Calculated properties

According to r²SCAN, Al5P2As2Sb (I-4m2) has a lowest q = 0 optical phonon frequency ν_opt (minus sign if imaginary) of 67.68 1/cm, a mean linear expansion coefficient α at 300 K of 3.537 10⁻⁶/K, an overall Grueneisen parameter (T = 300 K) of 0.523, a Cp (300 K) of 216.1 J/(mol K) and a S(298.15 K) of 259.3 J/(mol K).
At the PET-OMAD-S (machine-learned potential) level, EuGe2-type CaSi2 (P-3m1) shows a lowest q = 0 optical phonon frequency ν_opt (minus sign if imaginary) of 186.5 1/cm, a mean linear expansion coefficient α at 300 K of 13.29 10⁻⁶/K, an overall Grueneisen parameter (T = 300 K) of 1.144, a Cp (300 K) of 67.50 J/(mol K) and a S(298.15 K) of 83.82 J/(mol K).
At the GGA-PBEsol level, stannite Cu2HgSiTe4 shows a lowest q = 0 optical phonon frequency ν_opt (minus sign if imaginary) of 35.01 1/cm, a mean linear expansion coefficient α at 300 K of 7.925 10⁻⁶/K, an overall Grueneisen parameter (T = 300 K) of 0.924, a Cp (300 K) of 191.44 J/(mol K) and a S(298.15 K) of 333.52 J/(mol K).
At the r²SCAN level, wurtzite InAs (P63mc) shows a lowest q = 0 optical phonon frequency ν_opt (minus sign if imaginary) of 41.94 1/cm, an in-plane (⊥ c) coefficient of linear thermal expansion at 300 K of 5.076 10⁻⁶/K, a linear thermal expansion coefficient parallel to the c axis at 300 K of 5.560 10⁻⁶/K, an overall Grueneisen parameter (T = 300 K) of 0.658, a Cp (300 K) of 47.66 J/(mol K) and a S(298.15 K) of 77.02 J/(mol K). Measurements on InAs (F-43m) find a linear thermal expansion coefficient of 5.3 10⁻⁶/K (298 K), a linear thermal expansion coefficient of 4.52 10⁻⁶/K (300 K), a Grüneisen parameter of 0.57 (high-temperature value, thermal expansion) and a standard entropy of 75.7 J/(mol K) (single crystal, 298 K). Measurements on InAs (cubic, F-43m) find a heat capacity of 47.78 J/(mol K).
At the PET-OMAD-S (machine-learned potential) level, O3-NaScO2 shows a lowest q = 0 optical phonon frequency ν_opt (minus sign if imaginary) of 162.9 1/cm, a mean linear expansion coefficient α at 300 K of 13.84 10⁻⁶/K, an in-plane (⊥ c) coefficient of linear thermal expansion at 300 K of 11.76 10⁻⁶/K, a linear thermal expansion coefficient parallel to the c axis at 300 K of 18.00 10⁻⁶/K, an overall Grueneisen parameter (T = 300 K) of 1.448 and a Cp (300 K) of 82.32 J/(mol K).
At the PET-OMAD-S (machine-learned potential) level, In4As3Bi (P-43m) shows a lowest q = 0 optical phonon frequency ν_opt (minus sign if imaginary) of 34.41 1/cm, a mean linear expansion coefficient α at 300 K of 6.989 10⁻⁶/K, an overall Grueneisen parameter (T = 300 K) of 0.748, a Cp (300 K) of 192.96 J/(mol K) and a S(298.15 K) of 340.40 J/(mol K).
At the GGA-PBEsol level, SnSi7 (Pmm2) shows a lowest q = 0 optical phonon frequency ν_opt (minus sign if imaginary) of 74.64 1/cm, a mean linear expansion coefficient α at 300 K of 2.774 10⁻⁶/K, an overall Grueneisen parameter (T = 300 K) of 0.441, a Cp (300 K) of 165.44 J/(mol K) and a S(298.15 K) of 180.72 J/(mol K).
At the GGA-PBEsol level, TaW2Nb (F-43m) shows a lowest q = 0 optical phonon frequency ν_opt (minus sign if imaginary) of 164.0 1/cm, a mean linear expansion coefficient α at 300 K of 5.342 10⁻⁶/K, an overall Grueneisen parameter (T = 300 K) of 1.712, a Cp (300 K) of 97.16 J/(mol K) and a S(298.15 K) of 132.88 J/(mol K).